DFT results

scandium trialuminide (P6_3/mmc); r²SCAN; bulk resistivity at room temperature: 17.0 μΩ cm
Pd6ScSb (P4/mmm); PBEsol + SOC; bulk resistivity at room temperature: 28.0 μΩ cm
B2 ruthenium monoaluminide, uniaxial [001] strain of -2.4%; r²SCAN; bulk resistivity at room temperature: 6.6 μΩ cm [lab value: unstrained RuAl (Pm-3m): resistivity = 14.3 μΩ cm (polycrystal, 300 K, van der Pauw)]
fcc iridium (Fm-3m), uniaxial strain ∥ [110]: +1.6%, transverse dimensions constant; GGA-PBEsol; bulk resistivity at room temperature: 4.7 μΩ cm [lab value: unstrained Ir (Fm-3m): resistivity = 4.71 μΩ cm (wrought metal)]